formula  space group  case  method  remark  result  experimental value
YGeSi  Cmcm  -  r2SCAN meta-GGA  -  E above hull 68 meV/atom; atomisation energy per atom 4.83 eV atom⁻¹; electronic density of states at the Fermi level N(E_F) 0.41 per eV per atom; unrenormalised electronic heat capacity coefficient 2.94 mJ/(mol K²); density ρ 5.02 g/cc  -
La2MgSiO6  R-3  -  r2SCAN meta-GGA  -  heat capacity at 50 K and constant volume 27 J/(mol K); heat capacity at 100 K and constant volume 72 J/(mol K); heat capacity at 200 K and constant volume 143 J/(mol K); heat capacity at 298 K and constant volume 185 J/(mol K); heat capacity at 600 K and constant volume 229 J/(mol K); heat capacity at 1000 K and constant volume 242 J/(mol K)  -
Hg2NbCl5  I4mm  -  r2SCAN+rVV10  -  E above hull 77 meV/atom; atomisation energy per atom 2.97 eV atom⁻¹; electronic density of states at the Fermi level N(E_F) 0.23 per eV per atom; unrenormalised electronic heat capacity coefficient 4.40 mJ/(mol K²); density ρ 4.93 g/cc; SOC-corrected formation energy -1.110 eV atom⁻¹  -
Ca2Ga3Si  Pmm2  -  r2SCAN meta-GGA  -  E above hull 1 meV/atom; atomisation energy per atom 3.47 eV atom⁻¹; electronic density of states at the Fermi level N(E_F) 0.25 per eV per atom; unrenormalised electronic heat capacity coefficient 3.54 mJ/(mol K²); density ρ 3.96 g/cc  -
TiSe3  P21/m  -  r2SCAN+rVV10, harmonic  -  highest phonon frequency calculated with r2SCAN 344 cm⁻¹; r2SCAN phonon entropy S_ph(298 K) 138.4 J/(mol K); frequency of the most unstable phonon mode in r2SCAN with van der Waals corrections (negative, or 0 if none is unstable) 0 cm⁻¹  -
Ho2SiO4S  Pbcm  -  r2SCAN meta-GGA  -  S_vib(50 K) 12.8 J/(mol K); S_vib(100 K) 44.8 J/(mol K); S_vib(200 K) 111.2 J/(mol K); S_vib(298 K) 164.8 J/(mol K); S_vib(600 K) 281.6 J/(mol K); S_vib(1000 K) 377.6 J/(mol K)  -
CoPt2Rh12  I4/m  -  PBEsol+DMFT  -  Sommerfeld constant 77.75 mJ/(mol K²)  -
V5GaAl2  I4/mmm  -  r2SCAN meta-GGA  -  atomisation energy per atom 4.40 eV atom⁻¹; electronic density of states at the Fermi level N(E_F) 0.85 per eV per atom; unrenormalised electronic heat capacity coefficient 15.92 mJ/(mol K²); density ρ 5.62 g/cc  -
CuMgAs2O7  P21/c  -  r2SCAN meta-GGA  -  heat capacity at 50 K and constant volume 31 J/(mol K); heat capacity at 100 K and constant volume 85 J/(mol K); heat capacity at 200 K and constant volume 158 J/(mol K); heat capacity at 298 K and constant volume 198 J/(mol K); heat capacity at 600 K and constant volume 248 J/(mol K); heat capacity at 1000 K and constant volume 264 J/(mol K)  -
Hf2VS2Se4  Cm  lattice parameters set to Hf2TaS2Se4 values  PBEsol+DMFT  -  Sommerfeld constant 33.183 mJ/(mol K²)  -
Yb3SbI2Br  P4/mmm  -  r2SCAN+rVV10  -  E above hull 29 meV/atom; atomisation energy per atom 3.61 eV atom⁻¹; electronic density of states at the Fermi level N(E_F) 0.11 per eV per atom; unrenormalised electronic heat capacity coefficient 1.75 mJ/(mol K²); density ρ 6.93 g/cc; SOC-corrected formation energy -1.578 eV atom⁻¹  -
FeAlSi  Fddd  -  r2SCAN+DMFT at 600 K with a fixed double counting  -  percentage of magnetic-ion-derived states at the poorer edge of the DMFT gap E_g, reported as 0 if E_g is zero or set by a wide band 0.00 %; electronic heat capacity coefficient by DMFT 15 mJ/(mol K²)  -
Ca8IrPt2  Cm  -  r2SCAN meta-GGA  -  E above hull 82 meV/atom; atomisation energy per atom 3.70 eV atom⁻¹; electronic density of states at the Fermi level N(E_F) 0.42 per eV per atom; unrenormalised electronic heat capacity coefficient 10.9 mJ/(mol K²); density ρ 4.61 g/cc; SOC-corrected formation energy -0.477 eV atom⁻¹  -
TiW3CN3  P-6m2  -  PBEsol+DMFT  -  Sommerfeld constant 6.440 mJ/(mol K²)  -
Y2NiAuC  P4/mmm  -  r2SCAN meta-GGA  -  E above hull 42 meV/atom; atomisation energy per atom 5.41 eV atom⁻¹; electronic density of states at the Fermi level N(E_F) 0.63 per eV per atom; unrenormalised electronic heat capacity coefficient 7.45 mJ/(mol K²); density ρ 8.12 g/cc; SOC-corrected formation energy -0.634 eV atom⁻¹  -
BaZn5  P6/mmm  -  r2SCAN meta-GGA  -  E above hull 80 meV/atom; atomisation energy per atom 1.75 eV atom⁻¹; electronic density of states at the Fermi level N(E_F) 0.42 per eV per atom; unrenormalised electronic heat capacity coefficient 5.88 mJ/(mol K²); density ρ 6.54 g/cc  -
LaNiCuGe2  P4/nmm  -  r2SCAN meta-GGA  -  E above hull 0.0 meV/atom; atomisation energy per atom 4.71 eV atom⁻¹; electronic density of states at the Fermi level N(E_F) 0.40 per eV per atom; unrenormalised electronic heat capacity coefficient 4.70 mJ/(mol K²); density ρ 7.70 g/cc  -
calcite LuBO3  -  -  PBEsol, quasi-harmonic to first order, at constant pressure, with the electrons' part, if any  -  constant-pressure heat capacity at room temperature calculated with PBEsol 83.0 J/(mol K)  -
LaCoIn2  Cmcm  -  r2SCAN meta-GGA  -  E above hull 152 meV/atom; atomisation energy per atom 3.71 eV atom⁻¹; electronic density of states at the Fermi level N(E_F) 0.36 per eV per atom; unrenormalised electronic heat capacity coefficient 3.40 mJ/(mol K²); density ρ 8.07 g/cc  -
amorphous Zr63Al22Si8Hf7 oxide  -  -  r2SCAN+rVV10  a learned potential made the glass  vibrational entropy at room temperature 2.07 k_B per atom; energy of zero-point motion 75.6 meV/atom  -
CsPu2F8  C2/m  -  r2SCAN+U  -  E above hull 0.0 meV/atom; electronic density of states at the Fermi level N(E_F) 0.69 per eV per atom; unrenormalised electronic heat capacity coefficient 17.8 mJ/(mol K²); density ρ 7.09 g/cc; N(E_F) with SOC 0.71 per eV per atom  -
CePdSn  P-62m  -  r2SCAN meta-GGA  -  E above hull 0.0 meV/atom; atomisation energy per atom 4.71 eV atom⁻¹; electronic density of states at the Fermi level N(E_F) 0.31 per eV per atom; unrenormalised electronic heat capacity coefficient 2.19 mJ/(mol K²); density ρ 8.66 g/cc; SOC-corrected formation energy -0.913 eV atom⁻¹  -
Fe3B  P42/n  -  r2SCAN meta-GGA  -  E above hull 18 meV/atom; atomisation energy per atom 5.21 eV atom⁻¹; electronic density of states at the Fermi level N(E_F) 0.41 per eV per atom; unrenormalised electronic heat capacity coefficient 3.92 mJ/(mol K²); density ρ 7.50 g/cc  Fe3B (phase not stated): density 7.383 g/cm³ (X-ray)
NiScF6  R-3  -  r2SCAN+U  -  heat capacity at 50 K and constant volume 27.2 J/(mol K); heat capacity at 100 K and constant volume 76.8 J/(mol K); heat capacity at 200 K and constant volume 138.4 J/(mol K); heat capacity at 298 K and constant volume 165.6 J/(mol K); heat capacity at 600 K and constant volume 189.6 J/(mol K); heat capacity at 1000 K and constant volume 196.0 J/(mol K)  -
amorphous Al70Si30 oxide  -  -  r2SCAN+rVV10  a learned potential made the glass  vibrational entropy at room temperature 1.61 k_B per atom; energy of zero-point motion 95.4 meV/atom  -
melt-quenched amorphous S50Sb27Se18Ge5  -  -  r2SCAN+rVV10  a learned potential made the glass  vibrational entropy at room temperature 4.49 k_B per atom; energy of zero-point motion 32.3 meV/atom  -
Sc6BiSb2Te3  C2/m  -  r2SCAN+rVV10  -  E above hull 36 meV/atom; atomisation energy per atom 4.61 eV atom⁻¹; electronic density of states at the Fermi level N(E_F) 0.52 per eV per atom; unrenormalised electronic heat capacity coefficient 14.5 mJ/(mol K²); density ρ 6.00 g/cc; SOC-corrected formation energy -1.189 eV atom⁻¹  -
BiCu3Se4  Pmn21  -  r2SCAN meta-GGA  -  heat capacity at 50 K and constant volume 84.0 J/(mol K); heat capacity at 100 K and constant volume 147.2 J/(mol K); heat capacity at 200 K and constant volume 183.2 J/(mol K); heat capacity at 298 K and constant volume 192.0 J/(mol K); heat capacity at 600 K and constant volume 197.6 J/(mol K); heat capacity at 1000 K and constant volume 199.2 J/(mol K)  -
fluorite-type LaH2  Fm-3m  -  r2SCAN meta-GGA  -  E above hull 0.0 meV/atom; atomisation energy per atom 3.60 eV atom⁻¹; electronic density of states at the Fermi level N(E_F) 0.30 per eV per atom; unrenormalised electronic heat capacity coefficient 2.16 mJ/(mol K²); density ρ 5.15 g/cc  Sommerfeld coefficient 2.43 mJ/(mol K²) (down to 1.2 K, from the heat capacity), density 5.14 g/cm³ (fcc)
Ba2FeAs2O6  C2/m  -  r2SCAN+U  -  S_vib(50 K) 33 J/(mol K); S_vib(100 K) 100 J/(mol K); S_vib(200 K) 216 J/(mol K); S_vib(298 K) 300 J/(mol K); S_vib(600 K) 472 J/(mol K); S_vib(1000 K) 607 J/(mol K)  -
Rh2Zn6Ga  C2/m  -  r2SCAN meta-GGA  -  E above hull 51 meV/atom; atomisation energy per atom 2.83 eV atom⁻¹; electronic density of states at the Fermi level N(E_F) 0.29 per eV per atom; unrenormalised electronic heat capacity coefficient 6.21 mJ/(mol K²); density ρ 8.97 g/cc  -
Zr3PtNi2Zn3 (10-10)  P-62m  6.0 Å thick film  PBEsol+DMFT  -  Sommerfeld constant 21.150 mJ/(mol K²)  -